Ge3Sc (space group Cmcm) by DFT-PBEsol => average volume per atom 17.9 Å³ per atom
Al4Ba2Ca2Ga3In (space group I4mm) by DFT-r2SCAN => average volume per atom 26.3 Å³ per atom
C4F6 (space group R-3m), biaxially strained by +1% in the (0001) plane by r²SCAN+D3(BJ) => average volume per atom 13.9 Å³ per atom
VO2 (space group Cmcm), +2.25% biaxial strain in the (001) plane by DFT-r2SCAN => average volume per atom 12.0 Å³ per atom [observed: unstrained VO2 (P21/c): volume = 9.79 Å³/atom (diffraction)]
Sr0.5Ca0.5Ta2O6 (space group Pnma), random alloy by DFT-r2SCAN => average volume per atom 12.8 Å³ per atom
BaRh4Bi12 (space group Im-3) by r²SCAN+rVV10 => average volume per atom 27.3 Å³ per atom
Sr2CuRuFe2Si4 (space group C222) by MACE-MPA-0 (machine-learned potential) => average volume per atom 17.7 Å³ per atom
La4Mg4N4O3S (space group Cm) by DFT-r2SCAN => average volume per atom 17.5 Å³ per atom